{"formula": "InAlY2Cl8", "sg": "#2", "xc": "rVV10", "lowest zone-centre optic mode frequency (negative when imaginary) [1/cm]": -61.49}
{"formula": "ZnCu2SiS2Te2", "sg": "#5", "case": "(001) in-plane biaxial strain of +0.75%", "xc": "DFT-PBEsol", "lowest zone-centre optic mode frequency (negative when imaginary) [1/cm]": 64.76}
{"formula": "HgSr2I4", "sg": "#166", "xc": "rVV10", "lowest zone-centre optic mode frequency (negative when imaginary) [1/cm]": 19.07}
{"formula": "rhombohedral tetraaluminium tricarbide", "sg": "#166", "case": "(10-10) in-plane biaxial strain of -2%", "xc": "DFT-PBEsol", "lowest zone-centre optic mode frequency (negative when imaginary) [1/cm]": 165.2, "average lattice thermal conductivity at 300 K [W/m·K]": 28.98, "phonon thermal conductivity perpendicular to the c-axis at 300 K [W/m·K]": 29.79, "lattice thermal conductivity κL along c at 300 K [W/m·K]": 27.36, "mean κ_lat of the monoisotopic crystal at T = 300 K [W/m·K]": 29.03}
{"formula": "CdI2-type hafnium(IV) selenide", "case": "uniaxial strain ε = -1.5% along [11-20]", "xc": "rev-vdW-DF2", "lowest zone-centre optic mode frequency (negative when imaginary) [1/cm]": 93.11, "average lattice thermal conductivity at 300 K [W/m·K]": 7.656, "phonon thermal conductivity perpendicular to the c-axis at 300 K [W/m·K]": 10.39, "lattice thermal conductivity κL along c at 300 K [W/m·K]": 2.179, "mean κ_lat of the monoisotopic crystal at T = 300 K [W/m·K]": 7.737}
{"formula": "ZrTe2", "sg": "R-3m", "case": "-2.4% uniaxial strain along [11-20]", "xc": "HSE06+D3(BJ)", "lowest zone-centre optic mode frequency (negative when imaginary) [1/cm]": 104.0}
{"formula": "delafossite copper aluminum dioxide", "sg": "#166", "case": "uniaxially strained by +1.6% along [11-20], zero transverse strain", "experiment": "unstrained CuAlO2 (R-3m): electronic permittivity 5.1 (single crystal, in the basal plane, fit to refractive-index dispersion from interference fringes)", "xc": "r2SCAN+D4", "lowest zone-centre optic mode frequency (negative when imaginary) [1/cm]": 157.9, "average high-frequency dielectric constant": 5.224, "directionally averaged long-wavelength refractive index": 2.286}
{"formula": "ScPb2TaO6", "sg": "P4/mmm", "xc": "PET-OMat-S (machine-learned potential)", "lowest zone-centre optic mode frequency (negative when imaginary) [1/cm]": -143.7}
{"formula": "NiAs-type CuSn", "sg": "#194", "case": "shear strain of +3% between the [0001] and [11-20] directions", "xc": "DFT-HSE06", "lowest zone-centre optic mode frequency (negative when imaginary) [1/cm]": 93.67}
{"formula": "IrKSe2", "sg": "#160", "xc": "DFT-r2SCAN", "lowest zone-centre optic mode frequency (negative when imaginary) [1/cm]": 99.67}
{"formula": "Mo2VZr2", "sg": "#166", "xc": "DFT-PBEsol", "lowest zone-centre optic mode frequency (negative when imaginary) [1/cm]": 150.2}
{"formula": "Hg2Mg3Te5", "sg": "#160", "case": "under 1 GPa pressure", "xc": "PET-MAD-S 1.6 (machine-learned potential)", "lowest zone-centre optic mode frequency (negative when imaginary) [1/cm]": 15.73}
{"formula": "LiGe2P3", "sg": "#9", "xc": "PET-MAD-S 1.6 (machine-learned potential)", "lowest zone-centre optic mode frequency (negative when imaginary) [1/cm]": 71.46}
{"formula": "AlCuBe2Te4", "sg": "#121", "case": "under 3 GPa pressure", "xc": "DFT-HSE06", "lowest zone-centre optic mode frequency (negative when imaginary) [1/cm]": 76.19}
{"formula": "ZnBr3", "sg": "C2", "xc": "DFT-PBEsol", "lowest zone-centre optic mode frequency (negative when imaginary) [1/cm]": 28.34, "average high-frequency dielectric constant": 3.819, "directionally averaged long-wavelength refractive index": 1.954}
{"formula": "rock-salt gallium mononitride", "case": "uniaxial strain ε = -1% along [001]", "experiment": "GaN (P63mc): thermal conductivity 2 W/(cm K) (single crystal, 1e+18 carriers per cm³, along c, 298 K, n-type, laser flash); unstrained GaN (P63mc): thermal conductivity 2 W/(cm K), or 200 W/(m K) (approximate); unstrained GaN (wurtzite, P63mc): thermal conductivity 215 W/(m K) (in the basal plane, low defect density, natural isotopes)", "xc": "DFT-r2SCAN", "lowest zone-centre optic mode frequency (negative when imaginary) [1/cm]": 243.2, "average lattice thermal conductivity at 300 K [W/m·K]": 12.64, "phonon thermal conductivity perpendicular to the c-axis at 300 K [W/m·K]": 12.48, "lattice thermal conductivity κL along c at 300 K [W/m·K]": 12.95, "mean κ_lat of the monoisotopic crystal at T = 300 K [W/m·K]": 12.71}
{"formula": "Heusler Ni2MnSb", "sg": "#225", "xc": "DFT-PBEsol", "lowest zone-centre optic mode frequency (negative when imaginary) [1/cm]": 131.7}
{"formula": "Zn2Li2Ca", "sg": "#139", "case": "lattice fixed to that of CaCu2Zn2", "xc": "DFT-r2SCAN", "lowest zone-centre optic mode frequency (negative when imaginary) [1/cm]": 41.59}
{"formula": "NiAg2Si", "sg": "#194", "xc": "DFT-PBEsol", "lowest zone-centre optic mode frequency (negative when imaginary) [1/cm]": 81.64}
{"formula": "GaAuBe2Se4", "sg": "#121", "xc": "DFT-PBEsol", "lowest zone-centre optic mode frequency (negative when imaginary) [1/cm]": 42.43}
{"formula": "AlGa2P2Sb", "sg": "#44", "xc": "MACE-MPA-0 (machine-learned potential)", "lowest zone-centre optic mode frequency (negative when imaginary) [1/cm]": 79.76}
{"formula": "β-tungsten monoboride", "case": "uniaxial strain ε = +2.4% along [010]", "xc": "optB88-vdW", "lowest zone-centre optic mode frequency (negative when imaginary) [1/cm]": 133.8}
{"formula": "MgNa2Cl4", "sg": "#65", "experiment": "MgNa2Cl4 (Pbam): refractive index 1.6 (at 589 nm, greatest principal value)", "xc": "r2SCAN+D3(BJ)", "lowest zone-centre optic mode frequency (negative when imaginary) [1/cm]": 90.01, "average high-frequency dielectric constant": 2.428, "directionally averaged long-wavelength refractive index": 1.558}
{"formula": "Al3InLa", "sg": "#107", "xc": "PET-MAD-S 1.6 (machine-learned potential)", "lowest zone-centre optic mode frequency (negative when imaginary) [1/cm]": 64.48}